Computed values

Q: What does r²SCAN+rVV10 give for U3O8 (space group Cmcm)?
A: The atomic volume is 15.2 A^3/atom.
In the lab, it shows a volume of 15.27 Å³/atom (diffraction).

Task: estimate the DFT (r2SCAN) result for Mg6Ir5Cu (space group Cmmm).
Answer: product of resistivity and electron mean free path along the least favourable axis 13.7 ×10⁻¹⁶ Ω m²

Q: What does DFT (r2SCAN) give for monoclinic Sc2PdGe2 (space group C2/m)?
A: The atomic volume is 18.1 A^3/atom.

Task: estimate the DFT (PBEsol) result for Mg4Ce2PtCu (space group Amm2) (+1.12% shear strain between [100] and [010]).
Answer: ⟨d_NN⟩ 2.791 Å, shortest Ce–neighbor distance in the first coordination shell 2.894 Å and longest Ce bond length in the first coordination shell 3.413 Å

Q: What does r²SCAN+U give for orthorhombic AgFe2F8 (space group Pmna)?
A: The computed energy band gap is 0.63 eV.

Task: estimate the DFT (r2SCAN) result for Ba5Os3O15Cl (space group P63cm) (at 600 K).
Answer: size of cubic forces relative to harmonic forces in per cent for classical thermal motion 23, percentage of the inverse lifetime of heat-carrying phonons due to four-phonon collisions 22 and wave-like tunneling share of κ_L in percent 55

Q: What does r²SCAN+D3(BJ) give for trigonal ScSiS3 (space group P-31m)?
A: The atomic volume is 21.2 A^3/atom.

Task: estimate the DFT (r2SCAN) result for rhombohedral Na3In3RhO8 (space group R-3m).
Answer: magnetic Curie temperature 7.5 K, mean-field ordering temperature 9.5 K, Curie–Weiss temperature 9.5 K, magnon bandwidth 6.7 meV, magnon stiffness constant D 34 meV Å² and exchange constant A 0.07 pJ/m